Computed values

Lu3Al5O12 [Ia-3d]
functional: DFT (r2SCAN)
shear modulus: 116 GPa
Young's modulus: 291 GPa
Poisson ratio: 0.25
density: 6.72 g/cm³
hydrostatic bulk modulus: 194 GPa
universal anisotropy index: 0.01
measured: shear modulus = 115 GPa (single crystal, from single-crystal elastic constants), Young's modulus = 300 GPa (ceramic), Poisson's ratio = 0.247 (single crystal, from single-crystal elastic constants), density = 6.69 g/cm³ (garnet), bulk modulus = 189 GPa (single crystal, from single-crystal elastic constants)

orthorhombic MgScO(BO3) [Pnma]
functional: G₀W₀@r²SCAN
calculated least direct gap by G0W0 with spin-orbit coupling: 7.79 eV
calculated excess of the least direct gap over the band gap by G0W0 with spin-orbit coupling: 0.00 eV

trigonal Cs2KBr3 [P-3m1]
functional: r²SCAN+rVV10 shifted to the HSE06 gap
refractive index at long wavelengths: 1.62
electronic permittivity: 2.64
refractive index at 589 nm: 1.65
birefringence at long wavelengths: 0.004
birefringence at 589 nm: 0.005
Abbe number: 38

PaAs2(001) [P4/nmm]/Ga2AsP(001) [P-4m2] [zincblende (100)] interface
functional: r²SCAN+rVV10
shortest distance across: 2.63 Å
interface dipole: -0.22 eV

ZrNb13N [P4/nmm], (110) surface
functional: DFT (r2SCAN)
work function: 4.4 eV

RbNiI3 [P63/mmc]
functional: r²SCAN+U+rVV10
magnetic moment: 0.0 μB/atom

trigonal Cs3ScV2O8 [P-3m1]
functional: DFT (r2SCAN)
shear modulus: 24.4 GPa
Young's modulus: 64.3 GPa
Poisson ratio: 0.32
density: 4.43 g/cm³
hydrostatic bulk modulus: 54.5 GPa
universal anisotropy index: 2.1

Ba3Ni [Cmcm]
functional: r²SCAN+rVV10
formation energy: 0.1 eV/atom

Na2PuCuSb2 [Pmc21]
functional: r²SCAN+rVV10
formation energy: -0.6 eV/atom

L11 PtCu, -0.5% [11-20] uniaxial strain
functional: DFT (LDA)
volume: 13 Å³/atom

tetragonal InAlP2 [I-42d], (110) face, 8.0 Å slab
functional: WC
surface ionization energy: 5.5 eV

tetragonal Zr5Co [P4/mmm]
functional: DFT (r2SCAN)
remark: without LO-TO splitting
highest zone-center phonon: 206 cm-1

tetragonal Sc4Pt3Zn [P4/mmm], under biaxial strain of -0.8% in the (001) plane
functional: DFT (r2SCAN)
calculated band gap: 0.0 eV

monoclinic Sc2Nb3Mn9Al [C2]
functional: DFT (r2SCAN)
density: 6.35 g/cm³
energy above competing phases: 26 meV/atom
cohesive energy: 4.12 eV/atom
states at Fermi level: 0.68 per eV per atom

Mg6SnO8 [Fm-3m], electrons
functional: r²SCAN + SOC
Seebeck coefficient at 900 K (doping 1e+18 per cm³): -507 μV/K
Seebeck coefficient at 900 K (doping 1e+19 per cm³): -311 μV/K
Seebeck coefficient at 900 K (doping 1e+20 per cm³): -135 μV/K

CrP2O8 [C2/c], at 300 K
functional: DFT (r2SCAN)
lattice thermal conductivity (a): 8.8 W/(m K)
lattice thermal conductivity (b): 5.7 W/(m K)
lattice thermal conductivity (c): 3.8 W/(m K)

monoclinic HfSe2S [P2_1/m]
functional: HSE06+D3
formation energy: -1.3 eV/atom

non-crystalline zinc germanium tungsten aluminum oxide (Zn0.52Ge0.3W0.12Al0.06O1.57)
functional: r²SCAN+rVV10
remark: a learned potential made the glass
density: 5.329 g/cm³
Young's modulus: 79.4 GPa
mean coordination of the cations: 4.51
mean bond length: 1.906 Å
formation energy: -1.87 eV/atom

rock-salt NaF [Fm-3m], -3% biaxial strain in the (111) plane
functional: LDA (VWN)
calculated band gap: 6.3 eV
measured: unstrained NaF (Fm-3m): band gap = 11.5 eV (approximate)

tetragonal CaPt2GaSn [P4/nmm]
functional: DFT (r2SCAN)
remark: elastically unstable
elastic constant (C11): 108 GPa
elastic constant (C12): 79.7 GPa
elastic constant (C13): 109 GPa
elastic constant (C33): 152 GPa
elastic constant (C44): 23.8 GPa
elastic constant (C66): -11.1 GPa

RhVO4 [Cmcm]
functional: r²SCAN shifted to the HSE06 gap
calculated onset above band gap: 0.80 eV
onset of direct absorption at 10 per μm: 3.26 eV
direct absorption at 589 nm: 0.00 per μm
efficiency of an ideal solar cell 0.5 μm thick by direct absorption: 6.9 %

spinel MnSc2Se4
functional: DFT (r2SCAN)
rms displacement along one axis at 0 K (Mn): 0.049 Å
rms displacement along one axis at 0 K (Sc): 0.049 Å
rms displacement along one axis at 0 K (Se): 0.043 Å

cubic CaLu2O4 [Fd-3m], T/K = 600
functional: DFT (r2SCAN)
frequency below which heat is carried in 100 nm grains (50%): 63 cm-1
frequency below which heat is carried in 100 nm grains (90%): 148 cm-1

monoclinic ZnN6 [P2_1/c], +1.5% biaxial strain parallel to (100), zero out-of-plane strain
functional: rVV10
lowest optical phonon at the zone centre (negative if imaginary): 27.74 cm⁻¹